Calculated properties

orthorhombic N2 Ni1 Zr4 (#63) | DFT-r2SCAN | closest Zr–N contact distance: 2.27 angstrom | closest Zr–Ni contact distance: 2.57 angstrom
orthorhombic Mg4 N2 Se1 (#63) | DFT-r2SCAN | hole effective mass (harmonic mean over directions): 0.561 m_0
P42/mnm MnF2(110) on Pmn21 AgCd2GaS4(100) | r2SCAN+rVV10 | ideal work of separation: 0.68 J/m2 | minimum interfacial distance: 2.30 angstrom | interface dipole: 0.27 eV
tetragonal N2 Sr2 Zn1 (#139) | DFT-r2SCAN | maximum polar-mode LO frequency ωLO: 770 cm-1
triclinic C2H8BrNOGe (#2), at 4.5 GPa | rVV10 | mean atomic volume: 9.2 Å³/atom
V2Ni21B6 (Fm-3m) | DFT-r2SCAN | intraband plasma frequency: 2.32 eV | RMS Fermi velocity: 1.63 ×10⁵ m/s | product of resistivity and mean free path: 16.3 ×10⁻¹⁶ Ω m² | transport spin polarization: 7 %
rhombohedral Gd1 Rb1 Te2 (#166) | DFT-r2SCAN | compression modulus: 29 GPa
Li2CaZrS4 (P2/m) | DFT-r2SCAN | energy above the convex hull: 50 meV atom⁻¹ | cohesive energy per atom: 4.71 eV/atom | crystal density: 2.92 g/cc
tetragonal Fe1 Ga2 Mg1 Ru4 (#123) | DFT-r2SCAN | ΔHf: -0.18 eV/atom
tetragonal Ba1 Bi2 Nb2 O9 (#139) | DFT-r2SCAN (remark: has imaginary modes) | minimum phonon frequency (negative if imaginary): -85 cm-1 | maximum phonon wavenumber: 902 cm-1
cubic Cd1 O6 Ra2 Re1 (#225) | DFT-r2SCAN | energy above the convex hull: 0.0 meV atom⁻¹ | cohesive energy per atom: 5.13 eV/atom | crystal density: 9.37 g/cc | ΔEf with SOC: -2.269 eV/atom
monoclinic Al7 Mg4 Na15 O30 Sn4 (#5) | DFT-HSE06 | theoretical Eg^dir: 4.92 eV | theoretical band gap with SOC: 4.91 eV
tetragonal Hf1 Ir1 Ti1(114) slab (#107) | DFT-r2SCAN | γ_surf: 2.08 J/m2
rhombohedral Ag2 Ba1 In4 Rh1 (#166) | DFT-r2SCAN | closest Ag–In contact distance: 2.80 angstrom | closest Rh–In contact distance: 2.83 angstrom | closest Ba–In contact distance: 3.57 angstrom
tetragonal Mg4 Sr3 (#139) | DFT-r2SCAN | width of the hyperbolic frequency range: 0.00 eV | mean interband ε″ (800–2500 nm): 29
cubic Al6 Cu1 Rh1 (#225) | DFT-HSE06 | ΔHf: -0.29 eV/atom
hexagonal Al3 Co1 Ni1 Pd1 Zr3(11-21) slab (#174), NiAl termination above Zr | DFT-r2SCAN | work function Φ: 4.28 eV
tetragonal Ga2 Mg1 Sn1 (#123) | DFT-r2SCAN | intraband plasma frequency: 9.66 eV | RMS Fermi velocity: 13.5 ×10⁵ m/s | product of resistivity and mean free path: 7.38 ×10⁻¹⁶ Ω m² | smallest principal plasma frequency: 9.55 eV | largest principal plasma frequency: 9.89 eV | ρ × λ (best axis): 7.25 ×10⁻¹⁶ Ω m²
cubic Ag1 Ca1 Y1 Zn1 (#216) | PET-MAD-S 1.6 (machine-learned potential) | frequency of the lowest Γ-point optical mode (negative values denote imaginary frequencies): 83.24 cm-1
tetragonal B1 Mg2 Pt6 (#123) | DFT-r2SCAN | magnitude of the B quadrupole coupling constant: 0.160 MHz | position of the highest-frequency peak in the boron NQR spectrum: 0.080 MHz
rhombohedral Al3 As5 B1 Ga1 (#160), +0.75% biaxial strain in the (0001) plane | DFT-HSE06 | mean atomic volume: 21.4 Å³/atom
hexagonal Mn1 Rh1 Si1 (#189) | DFT-r2SCAN | magnetization: 1.12 T | degree of spin polarisation at the Fermi energy: -20 %
ReB2-type RuB2 | DFT-r2SCAN (remark: doubtful: two programs disagree under PBEsol) | EPC constant λ: 0.567 [expt.: RuB2 (Pmmn): electron–phonon coupling constant = 0.37 (polycrystal, by McMillan's formula, McMillan formula)]
rhombohedral Ca3 Mg1 S8 Y3 (#166) | DFT-r2SCAN | principal EFG component Vzz at the Ca site: -0.77 ×10²¹ V/m² | Ca-site field-gradient asymmetry parameter: 0.89 | magnitude of the Ca quadrupole coupling constant: 0.757 MHz | position of the highest-frequency peak in the calcium NQR spectrum: 0.148 MHz | principal EFG component Vzz at the Y site: 2.65 ×10²¹ V/m² | Y-site field-gradient asymmetry parameter: 0.81
YIn5I8 (C2) | r2SCAN+rVV10 | energy above the convex hull: 52 meV atom⁻¹ | cohesive energy per atom: 2.87 eV/atom | crystal density: 5.09 g/cc | ΔEf with SOC: -0.767 eV/atom
hexagonal Al3 Co1 Cu1 Hf3 Ir1 (#174) | DFT-r2SCAN | average Bader volume per Hf atom: 13.9 Å³ | average Bader volume per Co atom: 19.7 Å³ | average Bader volume per Ir atom: 28.4 Å³ | average Bader volume per Cu atom: 23.5 Å³ | average Bader volume per Al atom: 10.6 Å³
monoclinic S2 Sb2 Se1 (#12) | r2SCAN+rVV10 | band-gap shift per unit pressure: -149 meV/GPa | theoretical bandgap volume deformation potential αV: 2.34 eV | theoretical direct-gap volume deformation potential aV: 2.78 eV | bulk modulus (K): 15.7 GPa
kyanite-type Al2GeO5, interstitial Ge (Ge_i) | r2SCAN with HSE06 band edges (remark: further charges may be stable) | (4+/2+) level relative to the valence band maximum: 3.30 eV | (4+/2+) level's depth below the conduction band minimum: 2.74 eV | (2+/0) level relative to the valence band maximum: 4.57 eV | (2+/0) level's depth below the conduction band minimum: 1.47 eV
orthorhombic As2 Ba1 Ni5 (#71) | DFT-r2SCAN | magnetization M: 0.13 μ_B/atom
rhombohedral Co4 In3 Sn1(11-20) slab (#166) | DFT-r2SCAN | r²SCAN adsorption energy of C: 2.389 eV | r²SCAN adsorption energy of CH3: 1.01 eV | ΔE(C*) − ΔE(CH3*) computed with r2SCAN: 1.38 eV
tetragonal Ir3 La2 Ru1 Si4 (#115) | DFT-r2SCAN | intensity reflection coefficient at 450 nm: 42 % | intensity reflection coefficient at 550 nm: 40 % | intensity reflection coefficient at 633 nm: 42 % | intensity reflection coefficient at 650 nm: 43 %
ZrSi2 (010) on top of BaTe (100) | r2SCAN+rVV10 | minimum interfacial distance: 3.02 angstrom